First-principles data

Q: What does HSE06 hybrid DFT give for K3AcNp2S6 (C2/m)?
A: The computed smallest direct band-gap energy E$_g$,dir is 1.97 eV.

Task: estimate the HSE06 hybrid DFT result for tetragonal barium osmium oxide (Ba$_3$OsO$_7$) (P4/mbm).
Answer: computed smallest direct band-gap energy E$_g$,dir 1.20 eV, computed band gap with SOC 1.02 eV and computed min. direct gap (incl. SOC) 1.05 eV

Q: What does HSE06 hybrid DFT give for monoclinic Cd$_2$Si$_2$As$_3$P (C2)?
A: The computed smallest direct band-gap energy E$_g$,dir is 1.72 eV and the computed band gap with SOC is 1.69 eV.

Q: What does HSE06 hybrid DFT give for GaGeS (R-3m)?
A: The computed smallest direct band-gap energy E$_g$,dir is 0.78 eV, the computed band gap with SOC is 0.67 eV and the computed min. direct gap (incl. SOC) is 0.67 eV.

When MgTe (F-43m) is measured, the band gap is 3.6 eV. When MgTe (phase not stated) is measured, the density is 3.86 g/cm³ (hexagonal).
Task: estimate the HSE06 hybrid DFT result for zinc-blende MgTe.
Answer: computed smallest direct band-gap energy E$_g$,dir 3.27 eV, computed band gap with SOC 2.99 eV, crystal density 3.73 g cm⁻³ and energy relative to competing phases -505 meV per atom

As measured, As2TeSe2 (amorphous) has an optical gap of 1.01 eV (optical absorption edge).
Q: What does HSE06 hybrid DFT give for monoclinic As$_2$TeSe$_2$ (C2/m)?
A: The computed smallest direct band-gap energy E$_g$,dir is 0.94 eV and the computed band gap with SOC is 0.70 eV.

Task: estimate the r2SCAN meta-GGA result for monoclinic lanthanum tungsten oxide (La$_2$WO$_6$) (P2$_1$/c).
Answer: computed smallest direct band-gap energy E$_g$,dir 3.63 eV and computed band gap with SOC 3.45 eV

Task: estimate the HSE06 hybrid DFT result for monoclinic C$_4$H$_7$I$_2$NS$_2$ (Cc).
Answer: computed smallest direct band-gap energy E$_g$,dir 3.22 eV, computed band gap with SOC 2.92 eV and computed min. direct gap (incl. SOC) 2.97 eV

Measurements on CdGa2Se4 (I-4) find a smallest direct gap of 2.5 eV (photoconductivity) and a band gap of 2.43 eV (defect chalcopyrite, 298 K).
Task: estimate the HSE06 hybrid DFT result for defect chalcopyrite CdGa2Se4 (I-4).
Answer: computed smallest direct band-gap energy E$_g$,dir 2.44 eV, computed band gap with SOC 2.29 eV and computed min. direct gap (incl. SOC) 2.29 eV

Q: What does HSE06 hybrid DFT give for orthorhombic potassium silver zirconium selenide (KAgZrSe$_3$) (Cmcm)?
A: The computed smallest direct band-gap energy E$_g$,dir is 1.09 eV and the computed band gap with SOC is 1.05 eV.

Q: What does HSE06 hybrid DFT give for tetragonal cesium thallium protactinium fluoride (Cs$_2$TlPaF$_8$) (I$\bar{4}$m2)?
A: The computed smallest direct band-gap energy E$_g$,dir is 5.42 eV, the computed band gap with SOC is 5.18 eV and the computed min. direct gap (incl. SOC) is 5.22 eV.

Q: What does HSE06 hybrid DFT give for monoclinic C$_5$H$_9$O$_2$N (P2$_1$/c)?
A: The computed smallest direct band-gap energy E$_g$,dir is 6.64 eV.